Computed values

1. GaIrY$_{2}$ (#11): DFT-r2SCAN enthalpy of formation -0.82 eV/atom
2. ZnPt$_{3}$Sc$_{2}$ (#164): r2SCAN+SOC enthalpy of formation -1.06 eV/atom
3. Sn$_{6}$H$_{16}$O$_{4}$P$_{2}$ (#2): GAM (remark: doubtful: it includes the strain energy of another functional's geometry) enthalpy of formation -0.16 eV/atom
4. MgCa$_{2}$Li$_{4}$Ge$_{2}$N$_{6}$ (#12): DFT-r2SCAN enthalpy of formation -0.79 eV/atom
5. CoMnO3 (R-3): DFT-PBEsol enthalpy of formation -1.42 eV/atom
6. MoTe2 (P-3m1): vdW-DF3-opt2 enthalpy of formation -0.20 eV/atom; vs experimental value: MoTe2 (P21/m): formation enthalpy = -84 kJ/mol (powder, 298.15 K, quoted from O'Hare and Hope)
7. ReTl$_{3}$ClF$_{6}$ (#127): DFT-r2SCAN enthalpy of formation -2.03 eV/atom
8. K2Cd2TeSe2 (C2/m): r2SCAN+rVV10 enthalpy of formation -0.94 eV/atom
9. LaScIn2O6 (R-3): DFT-PBEsol enthalpy of formation -2.52 eV/atom
10. Cu$_{2}$NaO$_{4}$ (#88): DFT-r2SCAN enthalpy of formation -0.76 eV/atom
11. Ru$_{2}$ThB$_{2}$ (#70): DFT-r2SCAN enthalpy of formation -0.64 eV/atom
12. B$_{2}$AsN (#160): DFT-r2SCAN enthalpy of formation 0.02 eV/atom